At the DFT-r2SCAN level, C3In3Nb4Y2 (space group C2/c, no. 15) shows a mean atomic volume of 18 A^3/atom.
According to DFT-PBEsol, Hg2SSnTe2 (space group P3m1, no. 156) has a mean atomic volume of 32 A^3/atom.
At the DFT-r2SCAN level, KLiGeO3 (space group Cmcm) shows a mean atomic volume of 12 A^3/atom.
At the DFT-HSE06 level, Rh2Cu3 (space group I4/mmm) (at 16 GPa) shows a mean atomic volume of 12 A^3/atom.
According to DFT-r2SCAN, BiCLi2O7P (space group P2_1, no. 4) has a mean atomic volume of 12 A^3/atom.
At the BEEF-vdW level, As2LaPd2Sr (space group C2/m, no. 12) shows a mean atomic volume of 24 A^3/atom.
At the r2SCAN+rVV10 level, PSeSn (space group Pnna, no. 52) (-1% biaxial strain in the (001) plane) shows a mean atomic volume of 27 A^3/atom.
In experiments on BaNb3O6 (R3m), the volume is 13.19 Å³/atom (diffraction). At the DFT-r2SCAN level, BaNb3O6 (space group P6_322, no. 182) shows a mean atomic volume of 15 A^3/atom.
At the r2SCAN+rVV10 level, NbAsS5 (space group P-1) shows a mean atomic volume of 23 A^3/atom.
At the r2SCAN+rVV10 level, zinc phosphorus trisulfide (space group P-1, no. 2) shows a mean atomic volume of 21 A^3/atom.
According to DFT-PBEsol, AsGa6P3Sb2 (space group Cm, no. 8) has a mean atomic volume of 23 A^3/atom.
At the DFT-r2SCAN level, Al9Sc2Y (space group P4/mmm, no. 123) shows a mean atomic volume of 18 A^3/atom.
At the DFT-r2SCAN level, AgMgPt3Si (space group R3m, no. 160) shows a mean atomic volume of 16 A^3/atom.
When RbSb3Se5 (P21/c) is measured, the volume is 29.61 Å³/atom (diffraction). At the r2SCAN+rVV10 level, RbSb3Se5 (space group P2_1/c, no. 14) shows a mean atomic volume of 30 A^3/atom.
At the PET-OMat-S (machine-learned potential) level, CGaLu3 (space group Pm-3m, no. 221) shows a mean atomic volume of 21 A^3/atom.
At the r2SCAN+rVV10 level, Tl7SbSe6 (space group R3) shows a mean atomic volume of 31 A^3/atom.
According to DFT-r2SCAN, ordered HgS0.25Se0.5Te0.25 (space group Pmm2, no. 25) (at 2 GPa) has a mean atomic volume of 29 A^3/atom.
At the DFT-r2SCAN level, WCoNi2 (space group Cmcm) shows a mean atomic volume of 12 A^3/atom.
When CuMg2 (Fddd) is measured, the volume is 18.22 Å³/atom (diffraction). At the PET-MAD-S 1.6 (machine-learned potential) level, CuMg2 (space group P-3m1, no. 164) shows a mean atomic volume of 18 A^3/atom.
At the r2SCAN+U+rVV10 level, F11OV3 (space group P1, no. 1) shows a mean atomic volume of 12 A^3/atom.
According to DFT-r2SCAN, NiPd14V (space group P4/mmm, no. 123) has a mean atomic volume of 15 A^3/atom.
At the SevenNet-0 (machine-learned potential) level, Br3CsIn (space group Imm2, no. 44) shows a mean atomic volume of 48 A^3/atom.
According to DFT-r2SCAN, Au9SrZn2 (space group I4_1/amd, no. 141) has a mean atomic volume of 19 A^3/atom.
At the DFT-PBEsol level, B2BaCaO6Sr (space group Cm, no. 8) shows a mean atomic volume of 13 A^3/atom.
At the DFT-r2SCAN level, MoRu4Zr5 (space group P4/mmm, no. 123) shows a mean atomic volume of 18 A^3/atom.
According to DFT-PBEsol, ordered Mg0.5Hg0.5SnSe2 (space group P2/m, no. 10) has a mean atomic volume of 24 A^3/atom.
According to DFT (LDA), Cd3Be2Se4Te (space group Imm2) has a mean atomic volume of 23 A^3/atom.
At the MS1 level, Al2N2NbTi3 (space group P3m1, no. 156) shows a mean atomic volume of 13 A^3/atom.
According to r2SCAN+D3(BJ), AgInS (space group Ima2) has a mean atomic volume of 25 A^3/atom.
According to r2SCAN+SOC, BaRhZn2 (space group R-3m, no. 166) has a mean atomic volume of 23 A^3/atom.
At the DFT-r2SCAN level, AgAu3GaIn (space group P2_1/m, no. 11) shows a mean atomic volume of 18 A^3/atom.
According to r2SCAN+rVV10, defect chalcopyrite mercury gallium selenide (space group I-4, no. 82) has a mean atomic volume of 26 A^3/atom.